DFT results

V2AlC MAX phase (No. 194) by r2SCAN meta-GGA => average volume per atom 12 Å3/atom
Cr2Ni9Rh (P4/mmm) by r2SCAN meta-GGA => average volume per atom 11 Å3/atom
ordered CsKCdTe1.5Se0.5 (No. 5) by optB88-vdW => average volume per atom 39 Å3/atom
Ag3Zn2Al3 (P-1) by r2SCAN meta-GGA => average volume per atom 16 Å3/atom
Zn2AlPN4 (No. 39) by r2SCAN meta-GGA => average volume per atom 10 Å3/atom
MgMn4Si8O22 (No. 2) by r2SCAN+U => average volume per atom 12 Å3/atom
Ti2FeAl3 (P63/mmc) by r2SCAN meta-GGA => average volume per atom 15 Å3/atom
Ba6Sb2AsBr3 (No. 12) by r2SCAN+rVV10 => average volume per atom 40 Å3/atom
vanadium phosphide VP (No. 187) by DFT (PBEsol) => average volume per atom 13 Å3/atom; vs observed: VP (P63/mmc): volume = 13.62 Å³/atom (diffraction)
ordered Sn0.5Ge0.5Te (No. 8) by r2SCANh => average volume per atom 31 Å3/atom
hafnium tantalum carbide HfTaC2 (No. 123) by r2SCAN meta-GGA => average volume per atom 12 Å3/atom
Sc6Hf4C8Te (No. 10) by r2SCAN meta-GGA => average volume per atom 15 Å3/atom
Cs2TaNiAs2 (P-4m2) by r2SCAN+rVV10 => average volume per atom 34 Å3/atom
intermetallic Cu3Ag (No. 12) by r2SCAN meta-GGA => average volume per atom 13 Å3/atom
Ti3Mo2Rh (P4/mmm) by HSE06 hybrid DFT => average volume per atom 15 Å3/atom
neodymium chromium sulfide NdCrS3 (No. 62) by r2SCAN meta-GGA => average volume per atom 19 Å3/atom
barium molybdenum oxide Ba8Mo8O23 (No. 123) by r2SCAN meta-GGA => average volume per atom 14 Å3/atom
MoInOCl4 (No. 5) by DFT-LDA (remark: doubtful) => average volume per atom 20 Å3/atom
ordered Hf0.2Ti0.8N (No. 139) by DFT (PBEsol) => average volume per atom 10 Å3/atom
Zr2As (I4/mmm), at 8 GPa by DFT (PBEsol) => average volume per atom 18 Å3/atom
MnZn (P4/mmm) by TPSS => average volume per atom 13 Å3/atom; vs observed: MnZn (Pm-3m): volume = 14.47 Å³/atom (diffraction)
strontium lithium silver phosphide Sr2LiAgP2 (No. 25) by PET-MAD-S 1.6 (machine-learned potential) => average volume per atom 23 Å3/atom
LuNiGa2S5 (Pc) by r2SCAN+rVV10 => average volume per atom 20 Å3/atom
Ni(CH3O2N2)2·2H2O (No. 15) by r2SCAN+U+rVV10 => average volume per atom 8 Å3/atom